First-principles data

Within DFT (r2SCAN), Cr5RhV6 (Immm, #71) is found to have a logarithmic volume derivative of the magnetic moment of 4.64.

VMn5Al4 (P4/mmm) was studied in DFT (r2SCAN), where its logarithmic volume derivative of the magnetic moment equals 1.01 and its bulk modulus (K) equals 91.4 GPa.

Within DFT (r2SCAN), Co3W (I4/mmm, #139) is found to have a logarithmic volume derivative of the magnetic moment of 2.72 and a bulk modulus (K) of 269 GPa.

Within DFT (r2SCAN), Co3GeZr2 (P6_3/mmc, #194) is found to have a logarithmic volume derivative of the magnetic moment of 18.0 and a bulk modulus (K) of 143 GPa.

Fe3PW2 (P6_3/mmc, #194) was studied in DFT (r2SCAN), where its logarithmic volume derivative of the magnetic moment equals 1.35 and its bulk modulus (K) equals 236 GPa.

α-MnAs (P63/mmc) was studied in DFT (r2SCAN), where its logarithmic volume derivative of the magnetic moment equals 0.74 and its bulk modulus (K) equals 73.6 GPa. In the lab, it shows a bulk modulus of 28.8 GPa (single crystal, Reuss value from compliances measured by Dörfler and Bärner).

FeGa2Ir3 (P4/mmm, #123) was studied in DFT (r2SCAN), where its logarithmic volume derivative of the magnetic moment equals 0.37 and its bulk modulus (K) equals 251 GPa.

MnNiTe6 (R-3, #148) was studied in DFT (r2SCAN), where its logarithmic volume derivative of the magnetic moment equals 1.46 and its bulk modulus (K) equals 37.6 GPa.

Within DFT (r2SCAN), Sc5Y2 (C2/m, #12) is found to have a logarithmic volume derivative of the magnetic moment of 0.57 and a bulk modulus (K) of 47.9 GPa.

Within DFT (r2SCAN), BCo2IrSc (P4/mmm, #123) is found to have a logarithmic volume derivative of the magnetic moment of 2.77 and a bulk modulus (K) of 172 GPa.

Within DFT (r2SCAN), In3La10Te3 (P-62m, #189) is found to have a logarithmic volume derivative of the magnetic moment of 1.23 and a bulk modulus (K) of 47.2 GPa.

MnNiRhSn (I-4m2) was studied in DFT (r2SCAN), where its logarithmic volume derivative of the magnetic moment equals 0.52 and its bulk modulus (K) equals 162 GPa.

Within DFT (r2SCAN), AuCrPd4 (C2/m, #12) is found to have a logarithmic volume derivative of the magnetic moment of 0.54 and a bulk modulus (K) of 166 GPa.

AlCr2Se4 (Fd-3m) was studied in DFT (r2SCAN), where its logarithmic volume derivative of the magnetic moment equals 0.39 and its bulk modulus (K) equals 76.4 GPa.

ZnMn2Te4 (Fd-3m) was studied in r2SCAN+rVV10, where its logarithmic volume derivative of the magnetic moment equals 0.53 and its bulk modulus (K) equals 53.6 GPa.

B2MnV2 (Immm, #71) was studied in DFT (r2SCAN), where its logarithmic volume derivative of the magnetic moment equals 5.56 and its bulk modulus (K) equals 217 GPa.